HSE run on TiSnO4 (Cm), interstitial Ti finished: (4+/3+) thermodynamic transition level above the valence band edge = 2.76 eV, (4+/3+) thermodynamic transition level below the conduction band edge = 0.91 eV, (3+/2+) thermodynamic transition level above the valence band edge = 3.33 eV, (3+/2+) thermodynamic transition level below the conduction band edge = 0.34 eV
r²SCAN run on inverse spinel zinc orthostannate (Imma, no. 74) finished: r2SCAN high-frequency relative permittivity = 4.05 [observed: Zn2SnO4 (Fd-3m): electronic permittivity 4.06 (film, optical reflectance)]
PBEsol + spin-orbit coupling run on tetragonal NiSiTh (I41md, no. 109) finished: resistivity ρa at T = 300 K = 84 uOhm cm, ρ (I ∥ c) at 300 K = 120 uOhm cm
r2SCAN with HSE06 band edges run on tetragonal BaLa2O5Zn (I4/mcm, no. 140), Li replacing Zn, Δμ at the growth limit of lowest defect ΔHf finished: formation energy at the VBM for charge state +1 = 0.26 eV, formation energy at the VBM for charge state 0 = 0.81 eV, formation energy at the VBM for charge state -1 = 1.47 eV